Calculated properties

Within HSE, C10H11N3OS (space group P-1) is found to have a computed Eg^dir of 3.69 eV and a computed energy gap including spin-orbit interaction of 3.65 eV.
P-4m2 Ga2AsP(112) [zincblende (110)] on I-42d CuInS2(110), fit 2 was studied in HSE (remark: not checked against measurements), where its valence band offset of the film with respect to the substrate equals 0.30 eV and its conduction band offset of the film with respect to the substrate equals 0.88 eV.
Within r²SCAN, Cu15InAl4 (space group P4/mmm) is found to have a hyperbolic bandwidth of 0.00 eV and an average interband ε₂ between 800 and 2500 nm of 7.5.
Within r²SCAN+rVV10, Ge3TeSe2 (space group P3m1) is found to have a me* (∥ ab) of 0.34 mₑ and an electron effective mass me* along the c direction of 0.12 mₑ.
Within r²SCAN, Sc6TeO12 (space group R-3) is found to have a computed Eg^dir of 3.01 eV.
HfZr2TiO8 (space group P-42m) ((100) biaxial strain, ε∥ = +1%, ε⊥ = 0) was studied in r²SCAN (remark: without LO-TO splitting), where its highest Γ-point phonon frequency equals 733 cm⁻¹.
IrMoO6 (space group P2_1/c) was studied in r²SCAN, where its Fermi-level DOS projected onto Ir 5d orbitals (per eV per Ir atom) equals 0.43, its Fermi-level DOS projected onto Mo 4d orbitals (per eV per Mo atom) equals 0.048 and its Fermi-level DOS projected onto O 2p orbitals (per eV per O atom) equals 0.12.
Sc2IrGa6 (space group Cmmm) was studied in r²SCAN, where its ⟨q_Bader⟩(Sc) equals 1.47 e, its ⟨q_Bader⟩(Ir) equals -1.51 e and its ⟨q_Bader⟩(Ga) equals -0.24 e.
When YAg (Pm-3m) is measured, the formation enthalpy is -53.6 kJ/mol, or -0.278 eV/atom. Within GGA-PBE, B2 YAg is found to have a ΔHf of -0.35 eV/atom.
Ni2AuIn (space group P4/mmm) (lattice parameters set to Pd2AuIn values) was studied in GGA-PBEsol (remark: doubtful), where its average band velocity magnitude at EF equals 2.722 10⁵ m/s.
Na2Ba3PaS6 (space group C2/m) was studied in r²SCAN+rVV10, where its net magnetization equals 0.08 μB/atom.
MgCd2ZnTe4 (space group Pmm2) was studied in GGA-PBEsol (remark: doubtful), where its static dielectric constant κ equals 10.6.
Interstitial H (H_i) in stannite-type Cu2ZnSiTe4 (in the growth limit that most favours this defect) was studied in r²SCAN+rVV10 with HSE06 band edges, where its formation energy in the +1 charge state with the Fermi level at the valence band maximum equals 1.50 eV and its formation energy in the -1 charge state with the Fermi level at the valence band maximum equals 2.09 eV.
A S self-interstitial (S_i) in AgBS2 (space group R3c) (in the growth limit that most favours this defect) was studied in r²SCAN with HSE06 band edges (remark: further charges may be stable), where its formation energy with the Fermi level at midgap equals 0.92 eV.
A neutral Sb vacancy (VSb) (site 1 of 3) in Ga2Al6As5Sb3 (space group Cm) (supercell size: 48 atoms, reference: pure elements) was studied in r²SCAN, where its defect formation enthalpy ΔHf equals 3.25 eV.
Within r²SCAN, Mg3PtGa (space group P2_1/c) is found to have an average volume per atom of 18.8 Å³ per atom.
Within r²SCAN, ZrHg (space group P4/mmm) is found to have an average Bader volume of Zr of 16.7 Å3 and an average Bader volume of Hg of 25.9 Å3.
Within r²SCAN, Cu5Au2Ge (space group I4/mmm) is found to have a computed band-gap energy of 0.00 eV.
Sr3Lu(BO3)3 (space group R-3) was studied in r²SCAN, where its dNN(B–O) equals 1.36 Å, its dNN(Lu–O) equals 2.18 Å and its dNN(Sr–O) equals 2.48 Å.
ZrIrP (space group P-62m) was studied in HSE, where its computed band-gap energy equals 0.00 eV.
Rb2YSbTe4 (space group P2/m) was studied in optB86b-vdW, where its computed band-gap energy equals 1.24 eV.
Sc2HfInC (space group P4/mmm) was studied in r²SCAN, where its product of resistivity and electron mean free path along the least favourable axis equals 23.5 ×10⁻¹⁶ Ω m².
Within r²SCAN, the YGa2/AlSb(001) contact is found to have an interfacial energy of 0.13 J/m².
Within r²SCAN50, In5NP2As2 (space group R3m) (biaxially strained by -2.4% in the (0001) plane) is found to have a computed minimum direct energy gap of 1.296 eV, an energy difference ΔE with respect to the unstrained lattice of 14.73 meV/atom and a ⟨σ∥⟩ (tension positive) of -4.268 GPa.
sodium iron arsenide (space group P4/nmm) (absolute temperature 300 K) was studied in r²SCAN, where its phonon frequency below which 50% of the heat is carried for a grain size of 100 nm equals 76 cm⁻¹ and its phonon frequency below which 90% of the heat is carried for a grain size of 100 nm equals 183 cm⁻¹.
LiTl2Cl3 (space group Pnma) was studied in r²SCAN+rVV10, where its ⟨q_Bader⟩(Li) equals 0.90 e, its ⟨q_Bader⟩(Tl) equals 0.74 e and its ⟨q_Bader⟩(Cl) equals -0.79 e.
InHfIrO6 (space group P4_2nm) was studied in r²SCAN, where its hole eff. mass (ab plane) equals 9.9 mₑ and its hole effective mass along [001] equals 1.8 mₑ.
Within r²SCAN, HfMnRuPt (space group F-43m) is found to have a computed band-gap energy of 0.00 eV.
Within HSE, K2NaErBr6 (space group P21/c) (remark: 4f levels left out) is found to have a computed Eg^dir of 5.94 eV.
Within r²SCAN, Nb3Co (space group P4/mmm) is found to have a net magnetization of 0.30 μB/atom.
Within r²SCAN, Hf2Zr4C3S3 (space group C2/c) is found to have a Fermi-level DOS projected onto Hf 5d orbitals (per eV per Hf atom) of 0.25, a Fermi-level DOS projected onto Zr 4d orbitals (per eV per Zr atom) of 0.31, a Fermi-level DOS projected onto C 2p orbitals (per eV per C atom) of 0.028 and a Fermi-level DOS projected onto S 3p orbitals (per eV per S atom) of 0.027.
Within r²SCAN with HSE06 band edges, substitutional La on the Sr site (LaSr) in double perovskite strontium yttrium tantalate (in the growth limit that most favours this defect) (remark: further charges may be stable) is found to have a formation energy in the +1 charge state with the Fermi level at the valence band maximum of -4.22 eV and a formation energy in the 0 charge state with the Fermi level at the valence band maximum of 0.71 eV.